DFT results

DFT-r2SCAN run on orthorhombic In2TeS (No. 46), biaxial ε∥ = -1.2%, (001) plane finished: lattice constant a = 6.769 Å, lattice constant b = 8.278 Å, lattice constant c = 8.418 Å, density = 5.482 g/cm³, mean distance to the nearest neighbour = 2.797 Å, shortest distance from In to its first shell of neighbours = 2.490 Å
DFT-r2SCAN run on CaLaAuGa (F-43m) finished: lattice constant a = 7.424 Å, density = 7.234 g/cm³, mean distance to the nearest neighbour = 3.215 Å
DFT-HSE06 run on trigonal Zn2STe (No. 156) finished: lattice constant a = 4.098 Å, lattice constant c = 13.39 Å, density = 4.952 g/cm³, mean distance to the nearest neighbour = 2.449 Å, shortest distance from Te to its first shell of neighbours = 2.583 Å, longest distance from Te to its first shell of neighbours = 2.656 Å
DFT-PBEsol run on orthorhombic Fe3Al2 (No. 43) finished: lattice constant a = 8.559 Å, lattice constant b = 12.26 Å, lattice constant c = 4.605 Å, density = 6.089 g/cm³, mean distance to the nearest neighbour = 2.438 Å, shortest distance between two atoms = 2.423 Å
revTPSS run on xenotime YPO4 (No. 141) finished: lattice constant a = 6.935 Å, lattice constant c = 6.031 Å [lab value: a = 6.885, c = 5.982 Å]
DFT-r2SCAN run on WFeCo2 (P4/mmm), Au substituting for Fe, 1 in 8 finished: lattice constant a = 3.571 Å, lattice constant c = 3.614 Å, mean distance from the doped site to its 12 nearest neighbours = 2.605 Å, change in volume per atom = 2.082 %
DFT-PBEsol run on tetragonal FeCoPd6 (No. 123), at p = 7.5 GPa finished: lattice constant a = 3.768 Å, lattice constant c = 7.550 Å, density = 11.67 g/cm³, mean distance to the nearest neighbour = 2.664 Å, shortest distance from Co to its first shell of neighbours = 2.664 Å, longest distance from Co to its first shell of neighbours = 2.664 Å
DFT-r2SCAN run on tetragonal Ag4Cd4Bi (No. 139) finished: lattice constant a = 9.382 Å, lattice constant c = 4.163 Å, density = 9.880 g/cm³, mean distance to the nearest neighbour = 2.968 Å
DFT-PBEsol run on tetragonal Y3Si2 (No. 127) finished: lattice constant a = 7.429 Å, lattice constant c = 4.161 Å
DFT-r2SCAN run on rhombohedral K3Ag3As2 (No. 166) finished: lattice constant a = 5.977 Å, lattice constant c = 21.44 Å, density = 4.435 g/cm³, mean distance to the nearest neighbour = 2.899 Å [lab value: a = 5.99, c = 21.35 Å (diffraction)]
DFT-r2SCAN run on Hf2TiMnAl3 (P6mm), +2% uniaxial strain along [11-20] (remark: doubtful) finished: lattice constant a = 5.228 Å, lattice constant c = 5.108 Å, density = 7.336 g/cm³, mean distance to the nearest neighbour = 2.666 Å, shortest distance from Hf to its first shell of neighbours = 2.954 Å, longest distance from Hf to its first shell of neighbours = 3.322 Å
DFT-r2SCAN run on BaCuZn2 (Cmcm), +0.75% uniaxial strain along [100] finished: lattice constant a = 4.151 Å, lattice constant b = 11.73 Å, lattice constant c = 7.481 Å, density = 6.047 g/cm³, mean distance to the nearest neighbour = 2.672 Å, shortest distance from Zn to its first shell of neighbours = 2.512 Å
DFT-PBEsol run on MgYPdAu, (110) slab, ca. 12 Å thick finished: lattice constant a = 4.775 Å, lattice constant b = 6.753 Å, mean distance to the nearest neighbour = 2.830 Å, height between the outermost atoms = 9.735 Å
DFT-r2SCAN run on YSc2Pd3 (P4/mmm) finished: lattice constant a = 3.355 Å, lattice constant c = 10.14 Å, density = 7.245 g/cm³, mean distance to the nearest neighbour = 2.869 Å, shortest distance between two atoms = 2.822 Å
DFT-r2SCAN run on rhombohedral Hf3Mo2C2N3 (No. 160), at p = 7.5 GPa finished: lattice constant a = 3.203 Å, lattice constant c = 37.64 Å, density = 11.82 g/cm³, mean distance to the nearest neighbour = 2.182 Å, shortest distance from N to its first shell of neighbours = 2.181 Å, longest distance from N to its first shell of neighbours = 2.426 Å
DFT-HSE06 run on orthorhombic TiSn3O8 (No. 71), biaxial ε∥ = +1%, (001) plane finished: lattice constant a = 6.339 Å, lattice constant b = 6.727 Å, lattice constant c = 6.649 Å, density = 6.232 g/cm³, mean distance to the nearest neighbour = 2.013 Å, shortest distance from Ti to its first shell of neighbours = 1.970 Å
DFT-r2SCAN run on orthorhombic Y2Fe2In (No. 65), biaxial ε∥ = +0.8%, (010) plane finished: lattice constant a = 3.727 Å, lattice constant b = 13.43 Å, lattice constant c = 4.172 Å, density = 6.430 g/cm³, mean distance to the nearest neighbour = 2.570 Å, shortest distance from Fe to its first shell of neighbours = 2.105 Å
r2SCAN0 run on orthorhombic WTe2 finished: lattice constant a = 3.483 Å, lattice constant b = 6.276 Å, lattice constant c = 15.159 Å [lab value: a = 6.282, c = 14.07 Å (Td orthorhombic, 300 K, powder XRD, on the paper's own axes)]
r2SCAN+rVV10 run on r-BN (No. 160), uniaxial [11-20] strain of -2% finished: lattice constant a = 2.498 Å, lattice constant c = 9.673 Å, density = 2.395 g/cm³, mean distance to the nearest neighbour = 1.428 Å, shortest distance from N to its first shell of neighbours = 1.428 Å, longest distance from N to its first shell of neighbours = 1.443 Å [lab value: unstrained BN (r-BN, R3m): a = 2.504, c = 10 Å (298 K, X-ray structural analysis), density = 2.29 g/cm³]
r2SCAN+D3 run on melilite-type Sr2CdGe2OS6 finished: lattice constant a = 9.606 Å, lattice constant c = 6.201 Å [lab value: a = 9.608 Å (single crystal, 296 K, single-crystal X-ray diffraction)]
DFT-PBEsol run on cubic ErTl3 (No. 221) (remark: not the ground state) finished: lattice constant a = 4.697 Å, density = 12.51 g/cm³, mean distance to the nearest neighbour = 3.321 Å [lab value: a = 4.659 Å (ordered Cu3Au type)]
DFT-r2SCAN run on hexagonal Zn15In (No. 187), Sn(Zn) defect (site 3 of 5), sublattice concentration 1/45 finished: lattice constant a = 5.253 Å, lattice constant c = 10.52 Å, mean distance from the doped site to its 12 nearest neighbours = 2.921 Å, change in volume per atom = 2.118 %
DFT-HSE06 run on monoclinic MgCdHg4S6 (No. 8), uniaxial [100] strain of +1.6% finished: lattice constant a = 7.315 Å, lattice constant b = 12.38 Å, lattice constant c = 6.761 Å, density = 6.139 g/cm³, mean distance to the nearest neighbour = 2.519 Å, shortest distance from S to its first shell of neighbours = 2.457 Å
DFT-PBEsol run on Ni8Zn (I4/mmm), +1% uniaxial strain along [110] finished: lattice constant a = 7.419 Å, lattice constant c = 3.474 Å, density = 9.293 g/cm³, mean distance to the nearest neighbour = 2.439 Å, shortest distance from Ni to its first shell of neighbours = 2.422 Å, longest distance from Ni to its first shell of neighbours = 2.509 Å